Simulation summary

[r2SCAN] Pd4Pt7Sb (C2/m), 121Sb Mössbauer spectrum: isomer shift (IS) at the Sb site relative to InSb = 2.23 mm/s, nuclear quadrupole coupling constant of antimony = 0.95 mm/s, electric field gradient Vzz at Sb = -2.16 ×10²¹ V/m², ηQ(Sb) = 0.28
[r2SCAN with HSE06 band edges] Ta2O3(TeO3)2 (P2_1/c), Tb atom occupying a Te lattice site, site 4e at 0.46 0.06 0.83, in the growth that favours it most: energy of formation for net charge 0 with the electron chemical potential at the VBM = 3.02 eV, energy of formation for net charge -1 with the electron chemical potential at the VBM = 4.32 eV
[r2SCAN] Fe2RhSi (F-43m): Rh magnetic moment = 0.36 Bohr magnetons, Si magnetic moment = -0.06 Bohr magnetons
[PET-OMat-S (machine-learned potential)] CdAlAsSe (R3m), -1% biaxial strain in the (0001) plane: V/N = 25.9 Å^3/atom
[PBEsol] YInO3 (Pnma), -0.8% biaxial strain in the (010) plane (remark: without LO-TO splitting): top zone-centre optical mode = 628 1/cm; vs lab value: unstrained YInO3 (P63cm): highest zone-centre phonon 611 cm⁻¹ (powder, 295 K, Raman)
[r2SCAN+rVV10] C12H8N4S4Zn (C2/c): electric field gradient Vzz at Zn = -3.87 ×10²¹ V/m², ηQ(Zn) = 0.71, magnitude of the Zn quadrupole coupling constant = 11.4 MHz, highest ν_NQR(Zn) = 3.16 MHz
[r2SCAN+rVV10] InBi (F-43m): magnetic moment = 0.00 μB per atom
[GW (G₀W₀@r2SCAN)] monoclinic lithium metavanadate: theoretical band gap = 5.47 eV; vs lab value: band gap 3.1 eV (powder, 295 K, diffuse reflectance)
[HSE06 + spin-orbit coupling] SiGe (Ge content 34.375%)/Ge heterojunction, (001) orientation, at the in-plane lattice constant of Ge0.90625Sn0.09375: conduction band lineup (Ge measured from Si0.65625Ge0.34375) = 0.478 eV, valence band lineup (Si0.65625Ge0.34375 measured from Ge) = -0.310 eV, theoretical band gap Eg of Si0.65625Ge0.34375 = 0.337 eV, theoretical band gap Eg of Ge = 0.506 eV
[r2SCAN+rVV10] CaAgUSe4 (Imma): E_f = -1.29 eV atom⁻¹
[DD-RSH-CAM] β-lithium orthotantalate, O vacancy, site 8f at 0.2 0.12 0.37 (remark: further charges may be stable): (+1/+2) level relative to the valence band maximum = 5.05 eV, (+1/+2) level's depth below the conduction band minimum = 2.90 eV, (0/+1) level relative to the valence band maximum = 5.76 eV, (0/+1) level's depth below the conduction band minimum = 2.18 eV, (−1/0) level relative to the valence band maximum = 6.45 eV, (−1/0) level's depth below the conduction band minimum = 1.50 eV
[PBEsol] AlGa2P2Sb (Cm): lowest optical-branch frequency at the BZ center (negative for an imaginary mode) = 69.68 1/cm
[r2SCAN with HSE06 band edges] Ca5Si2O8(CO3) (P2_1/c), O vacancy, site 4e at 0.03 0.15 0.62, in the growth that favours it most (remark: further charges may be stable): energy of formation for net charge +1 with the electron chemical potential at the VBM = 0.05 eV, energy of formation for net charge 0 with the electron chemical potential at the VBM = 3.42 eV
[r2SCAN] Ho2OsGe2 (C2/m): average Ho Bader charge = 1.53 e, average Os Bader charge = -1.32 e, average Ge Bader charge = -0.87 e
[r2SCAN+rVV10] Cu(111) on CaMoO4(001) (scheelite structure) (remark: this method failed a lab check: a work of adhesion's change between two substrates): ideal work of separation = 0.560 J/m2, work of adhesion Wad (at most 2γ_metal) = 0.559 J/m2, θc = 134 °
[r2SCAN+rVV10] Rh(111)/La2BiO2(103) interface: ideal work of separation = 2.30 J/m2, shortest distance across the interface = 2.12 Å, contact potential across the interface = 1.74 eV
[r2SCAN] Zr9Pt11 (I4/m): real relative permittivity (n² − k²) at 633 nm = 0.55, imaginary part of the relative permittivity at 633 nm = 17
[r2SCAN+rVV10] bcc W(100)/CaS(100) interface: shortest distance across the interface = 2.55 Å, interface dipole Δ = 2.19 eV
[r2SCAN] rubidium tetrafluoroaluminate (RbAlF4) (P4/mmm): ΔE(VB1–VB2) = 0.00 eV
[HSE06 + spin-orbit coupling] Sn4GeSe5 (I4), mobile electrons: S at carrier concentration 1e+18 cm⁻³ and T = 900 K = -20 μV/K, S at carrier concentration 1e+19 cm⁻³ and T = 900 K = -152 μV/K, S at carrier concentration 1e+20 cm⁻³ and T = 900 K = -197 μV/K, S at carrier concentration 1e+21 cm⁻³ and T = 900 K = -82 μV/K
[r2SCAN+rVV10] RbSc5Te8 (C2/m): rms vibrational amplitude of Rb in the a direction at 298 K = 0.334 Å, √⟨u_b²⟩ of Rb at 298 K = 0.175 Å, Rb c-axis RMS displacement at 298 K = 0.258 Å, rms vibrational amplitude of Sc in the a direction at 298 K = 0.108 Å, √⟨u_b²⟩ of Sc at 298 K = 0.102 Å, Sc c-axis RMS displacement at 298 K = 0.107 Å
[r2SCAN + spin-orbit coupling] beta-zirconium diiodide (remark: The undoped crystal's own electrons and holes change the coefficient by 10 μV/K or more up to 10¹⁸ per cm³ at 300 K, up to 10²⁰ at 600 K and up to 10²⁰ at 900 K, and the second set's often at heavier doping and lower temperature too. Those values, of which some even have their sign reversed, hang on the gap, and on giving electrons and holes the same relaxation time. r2SCAN usually makes a gap too narrow. HSE06 gives these bands a gap of 0.65 eV): intrinsic σ/τ along the a axis at 300 K = 0.027 ×10¹⁸ per Ω m s, intrinsic σ/τ along the a axis at 600 K = 1.1 ×10¹⁸ per Ω m s, intrinsic σ/τ along the a axis at 900 K = 4.9 ×10¹⁸ per Ω m s, intrinsic electrical conductivity in the b direction divided by the relaxation time at 300 K = 0.015 ×10¹⁸ per Ω m s, intrinsic electrical conductivity in the b direction divided by the relaxation time at 600 K = 0.59 ×10¹⁸ per Ω m s, intrinsic electrical conductivity in the b direction divided by the relaxation time at 900 K = 2.1 ×10¹⁸ per Ω m s
[r2SCAN] Sc2NiGe (P21/m): average Sc Bader charge = 1.53 e, average Ni Bader charge = -1.44 e, average Ge Bader charge = -1.62 e
[PET-OMat-S (machine-learned potential)] CdHgZn2Se4 (P3m1), at 6 GPa: lowest optical-branch frequency at the BZ center (negative for an imaginary mode) = 13.43 1/cm